Simulation summary

formula  space group  system  theory  remark  result  experiment
AuAgSn$_2$  P2$_1$/m  -  r2SCAN+SOC  doubtful: it includes the strain energy of another functional's geometry  E$_{form}$ 0.02 eV per atom  -
Ca6ZrO8  Fm-3m  no spin  r²SCAN  -  cell volume per atom 14.5 Å3/atom  -
samarium disulfide (SmS$_2$)  P4/nmm  -  rVV10  -  electronic DOS in a window of about ±0.2 eV centered on the Fermi energy 1.522 states/eV per atom; maximum atom-resolved spin moment 5.267 Bohr magnetons; total-energy difference E − E_P21/c 51.79 meV per atom  -
ordered AgTe$_{0.5}$Se$_{0.5}$  P1  -  r2SCAN+rVV10  -  E$_{form}$ 0.00 eV per atom  -
YPdP  P6$_3$/mmc  +3% equibiaxial strain in (0001)  r2SCAN+rVV10  -  ΔE vs. the undeformed cell 25.47 meV per atom; mean in-plane normal stress in the tension-positive convention 7.355 GPa  -
ErNiC2  Amm2  neutral C vacancy, C-rich  r²SCAN  -  formation energy without structural relaxation 2.18 eV; ΔM$_{tot}$ (excluding 4f moments) 0.0 Bohr magnetons  -
Ga$_2$GeSe  I$\bar{4}$2d  v$_\text{Ge}$ defect, under the most favorable growth conditions for the defect  r2SCAN with HSE06 band edges  further charges may be stable  formation energy for E$_F$ in the middle of the band gap 2.10 eV  -
C$_{12}$H$_{12}$N$_4$S$_2$  P2$_1$/c  -  r2SCAN+rVV10  -  C 2p orbital occupancy per atom 2.7; centre of gravity of the occupied C 2p states with respect to the top of the valence band -5.32 eV; H 1s orbital occupancy per atom 0.7; centre of gravity of the occupied H 1s states with respect to the top of the valence band -6.01 eV; N 2p orbital occupancy per atom 3.6; centre of gravity of the occupied N 2p states with respect to the top of the valence band -4.00 eV  -
AlSi$_3$C$_3$N  P3m1  -  HSE  -  calculated direct band gap 4.58 eV; ρ 3.24 g cm⁻³; formation energy with respect to competing phases 26 meV per atom  -
CrSn(BO$_3$)$_2$  P$\bar{1}$  -  r2SCAN+U  -  shear modulus G 71.6 GPa; Young modulus 184 GPa; Poisson ratio 0.29; ρ 4.74 g cm⁻³; hydrostatic bulk modulus 130 GPa; A^U 1.2  -
magnesium oxide (MgO)  -  -  the Bethe-Salpeter equation (on r2SCAN's bands, from G0W0's gap)  -  calculated excitation energy of the lowest bright exciton (using the G0W0 quasiparticle gap) 7.67 eV  -
Ir$_4$Rh$_5$Ni  P4/mmm  -  MACE-MPA-0 (machine-learned potential)  -  B$_0$ 334 GPa  -
La$_5$Ga$_2$Sn$_2$  Cmce  -  r²SCAN  -  average partial charge on lanthanum by Bader partitioning 1.32 e; average partial charge on gallium by Bader partitioning -1.55 e; average partial charge on tin by Bader partitioning -1.75 e  -
tribarium silicate (Ba$_3$SiO$_5$)  I4/mcm  -  HSE  -  cell volume per atom 16.7 Å3/atom  volume 16.62 Å³/atom (diffraction)
Sr$_2$VO(PO$_4$)$_2$  Cc  -  r2SCAN+U  -  cell volume per atom 12.1 Å3/atom  -
MgHg3Te4  I-42m  -  optB86b-vdW  -  calculated HOMO-LUMO gap 0.000 eV  -